{"compound": "TaMoSe₂S₂", "space_group": "P6̄m2", "method": "r²SCAN+rVV10", "K [GPa]": 39.8}
{"compound": "Sr₂Rh₂Cd", "space_group": "Immm", "method": "DFT-r2SCAN", "strontium 4d density of states at the Fermi energy per eV per strontium atom": 0.26, "rhodium 4d density of states at the Fermi energy per eV per rhodium atom": 0.85, "cadmium 4d density of states at the Fermi energy per eV per cadmium atom": 0.025}
{"compound": "CaSiP₂", "space_group": "C2/c", "method": "DFT-HSE06", "calculated Eg^dir [eV]": 1.68, "calculated Eg^SOC [eV]": 1.64}
{"compound": "ordered GaTe₀.₅Se₀.₅", "space_group": "P6₃mc", "observed": "GaTe0.5Se0.5 (alloy, monoclinic, C2/m): band gap 1.8 eV (nanostructure, photoluminescence)", "method": "evGW0@r²SCAN", "calculated minimum vertical band gap [eV]": 1.635}
{"compound": "bismuth tungstate", "space_group": "Cmc2₁", "system": "holes in the valence band", "method": "r²SCAN + spin-orbit coupling", "peak thermoelectric power factor per relaxation time at 300 K [×10¹⁰ W/(m K² s)]": 17, "peak thermoelectric power factor per relaxation time at 600 K [×10¹⁰ W/(m K² s)]": 34, "peak thermoelectric power factor per relaxation time at 900 K [×10¹⁰ W/(m K² s)]": 39}
{"compound": "YMg₂Pt₄Al", "space_group": "R3̄m", "method": "DFT-r2SCAN", "stiffness matrix element C11 [GPa]": 213, "stiffness matrix element C12 [GPa]": 109, "stiffness matrix element C13 [GPa]": 97.0, "stiffness matrix element C33 [GPa]": 124, "stiffness matrix element C44 [GPa]": 28.8, "stiffness matrix element C14 [GPa]": -19.7}
{"compound": "defect-spinel aluminum sulfide", "method": "DFT-r2SCAN", "bulk elastic modulus [GPa]": 78}
{"compound": "Co₂TiSnO₆", "space_group": "R3", "method": "PBEsol+U", "remark": "doubtful: the run may have ended in a false, metastable or unconverged electronic or spin state", "calculated bandgap energy [eV]": 0.0}